## B1 Sb1 (space group F4̄3m, no. 216)
GGA-PBEsol results
calculated band gap: 0.7 eV

## Al1 As2 Ga4 P3 (space group R3m, no. 160)
DFT-LDA results
calculated band gap: 1.2 eV

## La2 Lu1 Ni2 (space group Cmmm, no. 65)
MACE-MPA-0 (machine-learned potential) results
E_form: -0.3 eV atom⁻¹

## Al1 Ga5 Ru6 (space group Cmmm, no. 65)
r²SCAN results
T_vis of a 10 nm film: 53 %
spectral width of the hyperbolic regime: 0.00 eV
average imaginary part of the interband relative permittivity (800–2500 nm): 7.9

## Pd1 Ti1 Zr6 (space group I4/mmm, no. 139)
r²SCAN results
largest spin magnetic moment in an atom-centered sphere: 1.61 Bohr magnetons

## Bi1 In1 Pd2 (space group P4/mmm, no. 123)
r²SCAN results
imaginary part of the interband dielectric function at 3 eV: 11
imaginary part of the interband dielectric function at 5 eV: 8.3

## Cs2 Pb1 Se1 Te1 (space group P2₁/m, no. 11)
r2SCAN+rVV10 shifted to the HSE06 gap results
index of refraction at 589 nm for light polarized 31° from the c-axis: 2.47
n(589 nm) at 43° from the a axis: 2.65
nb(589 nm): 3.20

## Al1 Ca1 Sn1 (space group P6₃/mmc, no. 194)
r²SCAN results
rigidity modulus: 33.5 GPa
Young's modulus (Y): 81.2 GPa
transverse contraction ratio: 0.21
mass per unit volume: 3.96 g/cc
K: 44.2 GPa
universal elastic anisotropy index: 0.29

## H6 Li1 N3 Na2 (space group P4₂/m, no. 84)
r²SCAN results
shortest N–H distance: 1.02 Å
shortest Li–N distance: 2.01 Å
shortest Na–N distance: 2.51 Å

## Br1 I2 Lu1 (space group P2₁/m, no. 11)
PET-OMat-S (machine-learned potential) results
remark: doubtful: it relaxed to a cell whose proportions differ from the given one's by over 8%; without LO-TO splitting
ω_max(Γ): 159 cm-1

## C1 Mn2 Zn1 (space group P6₃/mmc, no. 194)
r²SCAN results
3d orbital population per Mn atom (occupied states): 5.7
EF-referenced center of mass of the occupied Mn 3d partial DOS: -2.74 eV
3d orbital population per Zn atom (occupied states): 10
EF-referenced center of mass of the occupied Zn 3d partial DOS: -7.17 eV
2p orbital population per C atom (occupied states): 3.5
EF-referenced center of mass of the occupied C 2p partial DOS: -5.12 eV

## C36 Laves phase HfZn₂
r²SCAN results
magnetization: 0.25 T
spin polarization at the Fermi level: -12 %

## C₆H₆Cl₆FeO₉Ru₂ (space group P1̄, no. 2)
vdW-DF-cx results
maximum spin magnetic moment on a single atom: 3.525 Bohr magnetons

## Cr1 Fe4 Ti5 (space group P4/mmm, no. 123)
r²SCAN results
single-crystal elastic constant C11: 379 GPa
single-crystal elastic constant C12: 86.6 GPa
single-crystal elastic constant C13: 94.6 GPa
single-crystal elastic constant C33: 344 GPa
single-crystal elastic constant C44: 88.4 GPa
single-crystal elastic constant C66: 82.8 GPa

## Ga1 Ge1 Se1 (space group R3̄m, no. 166), electrons
r2SCAN with spin–orbit coupling results
remark: The undoped crystal's own electrons and holes change the coefficient by 10 μV/K or more up to 10¹⁸ per cm³ at 900 K, and the second set's often at heavier doping and lower temperature too. Those values hang on the gap, and on giving electrons and holes the same relaxation time. r2SCAN usually makes a gap too narrow. HSE06 gives these bands a gap of 0.98 eV
peak thermoelectric power factor per relaxation time at 300 K: 11 ×10¹⁰ W/(m K² s)
peak thermoelectric power factor per relaxation time at 600 K: 30 ×10¹⁰ W/(m K² s)
peak thermoelectric power factor per relaxation time at 900 K: 50 ×10¹⁰ W/(m K² s)

## monoclinic Lu2O3 (space group C2/m)
GGA-PBEsol results
mean atomic volume: 13 Å³ per atom
experiment: Lu2O3 (I213): volume = 14.02 Å³/atom (diffraction)

## C1 S1 Sc4 Te2 (space group P2/m, no. 10)
r²SCAN results
unscreened Drude plasma frequency ħω_p: 2.50 eV
minimum Drude plasma frequency over polarization directions: 1.47 eV
lowest plasmon energy: 17.68 eV
percentage of solar radiation absorbed by an opaque slab: 62 %
T_vis of a 10 nm film: 45 %
spectral width of the hyperbolic regime: 0.00 eV

## Fe1 Si3 V12 (space group Pmmm, no. 47)
r2SCAN with spin–orbit coupling results
magnetic anisotropy constant K: 0.020 MJ/m³
magneto-crystalline anisotropy energy E_MCA: 0.025 meV per magnetic atom

## Fe1 O8 Sc1 Zn5 (space group R3m, no. 160)
r2SCAN+U results
E_form: -2.1 eV atom⁻¹

## Al1 F6 La1 (space group R3̄m, no. 166)
r2SCAN shifted to the HSE06 gap results
energy at which direct absorption first reaches 1 per micrometre: 9.07 eV
calculated offset of the absorption onset above the band gap: 0.40 eV
energy at which direct absorption first reaches 10 per micrometre: 9.52 eV
α at 589 nm (direct transitions only): 0.00 per μm
theoretical maximum power conversion efficiency of a 0.5 μm thick solar cell from direct absorption: 0.0 %

## Pb2Se5 (space group P1), (100) surface, ending in 2 Se over Se, from the bulk band edges
r2SCAN+rVV10 results
surface electron affinity (EA): 5.0 eV

## C₁₀H₁₀N₂O₃ (space group P1̄, no. 2)
r2SCAN+rVV10 results
E_form: -0.3 eV atom⁻¹

## K2Mo4O13 (space group P-1)
r²SCAN results
conduction-band density-of-states effective mass: 12 m₀
effective density of states for electrons at T = 300 K: 9.8e+20 cm⁻³
CB1–CB2 separation: 0.03 eV
hole effective mass: 30 m₀
m*_DOS,h: 16 m₀
Nv at 300 K: 1.7e+21 cm⁻³

## GeSnS2Te2 (space group P-3m1)
HSE results
calculated band gap: 0.0 eV

## As1 Bi1 S3 (space group Pnma, no. 62)
r2SCAN with spin–orbit coupling results
hole-band spin splitting: 0.00 meV
α (VB spin splitting): 0.00 eV Å
magnitude of the conduction-band spin splitting: 0.00 meV
spin-splitting coefficient α for conduction electrons: 0.00 eV Å

## La1 Sn6 Y1 (space group Fm3̄m, no. 225), (111) facet, slab: large
RPBE results
H adsorption energy (RPBE): 0.41 eV
energy of adsorption of CO (GGA-RPBE): -0.64 eV
H adsorption energy minus CO adsorption energy (RPBE): 1.05 eV

## Hf1 Nb1 Sb1 (space group Pmmn, no. 59)
r²SCAN results
reflectance at 450 nm: 52 %
reflectance at 550 nm: 53 %
reflectance at 633 nm: 51 %
reflectance at 650 nm: 51 %

## Rh1 Sr3 Zn2 (space group Pnma, no. 62)
r²SCAN results
calculated band gap: 0.0 eV

## β-Bi₂O₃, holes
r2SCAN with spin–orbit coupling results
remark: The holes are so heavy that they may hop rather than move in bands, which the calculation assumes
peak thermoelectric power factor per relaxation time at 300 K: 13 ×10¹⁰ W/(m K² s)
peak thermoelectric power factor per relaxation time at 600 K: 21 ×10¹⁰ W/(m K² s)
peak thermoelectric power factor per relaxation time at 900 K: 24 ×10¹⁰ W/(m K² s)

## NiCu2Au13 (space group I4/mmm)
r²SCAN results
mean atomic volume: 16 Å³ per atom

## ordered Ge₀.₂₅Si₀.₇₅O₂ (space group P3₂21, no. 154)
r²SCAN results
remark: without LO-TO splitting
ω_max(Γ): 1170 cm-1

## Ge4 Rh6 Zr1 (space group P6̄m2, no. 187), neutral C interstitial, 33-atom supercell, elemental reference states
GGA-PBEsol results
ΔEf: 1.8 eV